GdSF (space group P4/nmm, No. 129) was studied in r²SCAN, where its volume equals 17 Å³/atom. As measured, it has a volume of 16.75 Å³/atom (diffraction).
Within r²SCAN+rVV10, Cs2TcP2 (space group Ibam, No. 72) is found to have a site moments (Tc) of 0.11 μB.
Hf3Sn (space group Pm-3n, No. 223) was studied in PET-OMat-S (machine-learned potential), where its formation energy equals -0.2 eV/atom.
cubic Pt(111) grown on rhombohedral Ti5Al2C3(0001) was studied in r²SCAN+rVV10, where its work of separation equals 6.19 J/m², its shortest distance across equals 2.46 Å and its contact potential equals 0.963 eV.
Within HSE06+D3(BJ), Th3S3H3IBr2 (space group Cm, No. 8) is found to have a bulk modulus of 41 GPa.
Within r²SCAN, YAg2Al2 (space group P4/nmm, No. 129) is found to have a states at the Fermi level of 0.46 per eV per atom.
Ag6ZnIn (space group R-3, No. 148) was studied in r²SCAN, where its states at the Fermi level per eV per atom of its element (Ag 4d) equals 0.041, its states at the Fermi level per eV per atom of its element (Zn 3d) equals 0.006, its states at the Fermi level per eV per atom of its element (In 5s) equals 0.12 and its states at the Fermi level per eV per atom of its element (In 5p) equals 0.57.
Within HSE06, ZnGaAlTeSe3 (space group P1, No. 1) is found to have a calculated band gap of 2.6 eV.
CsGdZnS3 (space group Cmcm, No. 63) was studied in r²SCAN+rVV10 shifted to the HSE06 gap, where its refractive index at 589 nm (along a) equals 2.31, its refractive index at 589 nm (along b) equals 2.19 and its refractive index at 589 nm (along c) equals 2.31.
Within r²SCAN+rVV10, Cu2MgSnTe4 (space group I-4, No. 82) is found to have a field gradient Vzz (Mg) of 0.103 ×10²¹ V/m², a field gradient's asymmetry (Mg) of 0.00, a quadrupole coupling size (Mg) of 0.493 MHz, a highest NQR line (Mg) of 0.148 MHz, a field gradient Vzz (Sn) of 0.28 ×10²¹ V/m² and a field gradient's asymmetry (Sn) of 0.00.
Within r²SCAN, Ni2ZnAs (space group P21/c) is found to have a states at the Fermi level per eV per atom of its element (Ni 3d) of 0.45, a states at the Fermi level per eV per atom of its element (Zn 3d) of 0.009, a states at the Fermi level per eV per atom of its element (As 4s) of 0.040 and a states at the Fermi level per eV per atom of its element (As 4p) of 0.33.
MgScAg2 (space group P4/mmm, No. 123) was studied in PBEsol, where its formation energy equals -0.3 eV/atom.
Within HSE06, RaRu(SO4)2 (space group P-3) is found to have a calculated band gap of 4.0 eV.
Rb2NpSi3O9 (space group P6_3/m, No. 176) was studied in r²SCAN+U, where its electrons per atom (filled shells, Rb 4p) equals 6.0, its band centre from the valence band top (filled shells, Rb 4p) equals -10.06 eV, its electrons per atom (filled shells, Np 6d) equals 1.4, its band centre from the valence band top (filled shells, Np 6d) equals -4.09 eV, its electrons per atom (filled shells, Np 5f) equals 3.7 and its band centre from the valence band top (filled shells, Np 5f) equals -0.67 eV.
Within HSE06, CsPbF5 (space group Imma, No. 74) is found to have a calculated band gap of 4.9 eV.
Rb2Pu2ZrS6 (space group C2/m) was studied in r²SCAN+rVV10, where its field gradient Vzz (Rb) equals -5.46 ×10²¹ V/m², its field gradient's asymmetry (Rb) equals 0.13, its quadrupole coupling size (Rb) equals 17.6 MHz, its highest NQR line (Rb) equals 8.84 MHz, its field gradient Vzz (Zr) equals -1.04 ×10²¹ V/m² and its field gradient's asymmetry (Zr) equals 0.17.
Within r²SCAN, Rh2Ge (space group Pnma, No. 62) is found to have a shear modulus of 75.2 GPa, a Young's modulus of 203 GPa, a Poisson ratio of 0.35, a density of 11.1 g/cm³, a hydrostatic bulk modulus of 218 GPa and a universal anisotropy index of 0.39. When Rh2Ge (Pnma) is measured, the density is 11.4 g/cm³ (PbCl2 type, pycnometry).
Al7C3N3 (space group P6_3mc, No. 186) was studied in r²SCAN, where its elastic constant (C11) equals 338 GPa, its elastic constant (C12) equals 136 GPa, its elastic constant (C13) equals 66.7 GPa, its elastic constant (C33) equals 411 GPa and its elastic constant (C44) equals 105 GPa.
Within r²SCAN, BaSr2CaNi (space group P4/mmm) is found to have a volume of 43 Å³/atom.
Within r²SCAN+rVV10, a-Ge12Te88 (remark: a learned potential made the glass) is found to have a harmonic heat capacity (100 K) of 0.172 J/(g K), a harmonic heat capacity (150 K) of 0.189 J/(g K), a harmonic heat capacity (200 K) of 0.196 J/(g K), a harmonic heat capacity (250 K) of 0.199 J/(g K), a harmonic heat capacity (300 K) of 0.201 J/(g K) and a harmonic heat capacity (400 K) of 0.203 J/(g K).
Holes in Zn2Ge3O8 (space group C2/m) was studied in r²SCAN + SOC, where its highest power factor over relaxation time (300 K) equals 12 ×10¹⁰ W/(m K² s), its highest power factor over relaxation time (600 K) equals 22 ×10¹⁰ W/(m K² s) and its highest power factor over relaxation time (900 K) equals 27 ×10¹⁰ W/(m K² s).
Within r²SCAN with HSE06 band edges, a gallium vacancy defect (VGa) in InGa2N3 (space group Cmc2_1, No. 36) (reservoirs: phases into which the host would decompose) (remark: further charges may be stable) is found to have a formation energy with Fermi level at valence band top (charge +3) of 3.48 eV, a formation energy with Fermi level at valence band top (charge +2) of 4.13 eV, a formation energy with Fermi level at valence band top (charge +1) of 5.18 eV, a formation energy with Fermi level at valence band top (charge 0) of 6.39 eV, a formation energy with Fermi level at valence band top (charge -1) of 7.78 eV and a formation energy with Fermi level at valence band top (charge -2) of 9.57 eV.
Within r²SCAN+U, βII-Li2MnSiO4 is found to have a net magnetic moment of 0.0 μB/atom.
Within r²SCAN, Hg2B23P10As10Sb5 (space group P1, No. 1) (middle pair) is found to have a shortest distance between the two Hg atoms of 3.954 Å.
Within PBEsol, InAl3N4 (space group R3m) is found to have a volume of 12 Å³/atom.
Within SOGGA, MgPt4Zn3 (space group I4/mmm, No. 139) ((100) in-plane biaxial strain of +2.4%, no out-of-plane cell relaxation) is found to have a density of states within about 0.2 eV of the Fermi level of 0.239 states/eV per atom, an energy relative to the unstrained cell of 18.92 meV/atom and a mean in-plane stress, positive in tension of 8.588 GPa.
Within r²SCAN, AuCu3-type MgPd3 is found to have an interband ε2 (0.5 eV) of 58, an interband ε2 (0.75 eV) of 47, an interband ε2 (1 eV) of 28, an interband ε2 (1.25 eV) of 17, an interband ε2 (1.5 eV) of 17 and an interband ε2 (2 eV) of 16.
Within HSE06, Ti2ZrMoS8 (space group P2/m, No. 10) (uniaxial strain ε = -2.25% along [100]) is found to have a density of states within about 0.4 eV of the Fermi level of 0.103 states/eV per atom, a spin polarisation near the Fermi level of 73.05 % and a largest spin moment on one atom of 1.470 μB.
MgZn3F8 (space group Immm, No. 71) was studied in r²SCAN+D4, where its lowest optical phonon at the zone centre (negative if imaginary) equals 60.30 cm⁻¹, its mean electronic relative permittivity equals 2.290 and its long-wavelength refractive index (mean over directions) equals 1.513.
cubic Ag2MoO4(110) grown on cubic ZnS(110) was studied in r²SCAN+rVV10, where its work of separation equals 0.82 J/m², its shortest distance across equals 1.98 Å and its interface dipole equals -0.41 eV.
Within r²SCAN, LaRh2IrB (space group P4/mmm, No. 123) is found to have a unscreened plasma energy of free electrons of 4.01 eV, a least unscreened plasma energy over polarisations of 3.94 eV, a lowest plasmon of 13.69 eV, a sunlight absorbed by an opaque piece of 49 %, a daylight through a 10 nm film of 20 % and a width of hyperbolic range of 0.00 eV.
Electrons in ZnH4C4O4 (space group C2/c, No. 15) was studied in HSE06 + SOC, where its Seebeck coefficient at 300 K (doping 1e+18 per cm³) equals -735 μV/K, its Seebeck coefficient at 300 K (doping 1e+19 per cm³) equals -537 μV/K, its Seebeck coefficient at 300 K (doping 1e+20 per cm³) equals -340 μV/K and its Seebeck coefficient at 300 K (doping 1e+21 per cm³) equals -152 μV/K.